First-principles data

RuSbO4 (P2/c, #13) by HSE06 hybrid DFT -> highest Ru on-site moment magnitude within atom-centered spheres 0.65 μB
Ca2CoIrO6 (P-1, #2) by HSE06 hybrid DFT -> highest Co on-site moment magnitude within atom-centered spheres 2.60 μB, highest Ir on-site moment magnitude within atom-centered spheres 1.21 μB, highest O on-site moment magnitude within atom-centered spheres 0.19 μB
BiCdFeO4 (Cmcm, #63) by HSE06 hybrid DFT -> highest Fe on-site moment magnitude within atom-centered spheres 3.77 μB, highest O on-site moment magnitude within atom-centered spheres 0.17 μB
Ba4PaRu3O12 (Cm, #8) by HSE06 hybrid DFT -> highest Ru on-site moment magnitude within atom-centered spheres 0.97 μB
SrCo(SeO4)2 (R-3, #148) by HSE06 hybrid DFT -> highest Co on-site moment magnitude within atom-centered spheres 2.66 μB
BaTi10S16 (P-1, #2) by HSE06 hybrid DFT -> highest Ti on-site moment magnitude within atom-centered spheres 0.65 μB
AgBiF5 (C2/c, #15) by HSE06 hybrid DFT -> highest Ag on-site moment magnitude within atom-centered spheres 0.60 μB
Ra3CoTa2O9 (P-3m1, #164) by HSE06 hybrid DFT -> highest Co on-site moment magnitude within atom-centered spheres 2.69 μB
Na4FeRhO6 (C2, #5) by HSE06 hybrid DFT -> highest Fe on-site moment magnitude within atom-centered spheres 4.03 μB, highest Rh on-site moment magnitude within atom-centered spheres 1.04 μB
MgMn4Si8O22 (P1, #1) by HSE06 hybrid DFT -> highest Mn on-site moment magnitude within atom-centered spheres 4.15 μB
CrGe2Br6 (C2/m, #12) by HSE06 hybrid DFT -> highest Cr on-site moment magnitude within atom-centered spheres 3.54 μB
RbCoBr2F (P21/m) by HSE06 hybrid DFT -> highest Co on-site moment magnitude within atom-centered spheres 2.50 μB
CsTlMoCl6 (P312, #149) by HSE06 hybrid DFT -> highest Mo on-site moment magnitude within atom-centered spheres 1.41 μB
Fe(SO4)2 (C2/m, #12) by HSE06 hybrid DFT -> highest Fe on-site moment magnitude within atom-centered spheres 4.09 μB, highest O on-site moment magnitude within atom-centered spheres 0.27 μB
Cu6TiNbSe8 (P-42m, #111) by HSE06 hybrid DFT -> highest Cu on-site moment magnitude within atom-centered spheres 0.14 μB
Sr2FeO4 (P21/c, #14) by HSE06 hybrid DFT -> highest Fe on-site moment magnitude within atom-centered spheres 2.98 μB, highest O on-site moment magnitude within atom-centered spheres 0.15 μB [observed: Sr2FeO4 (I4/mmm): ordered moment 2.65 μB (for Fe, 1.8 K, neutron powder diffraction)]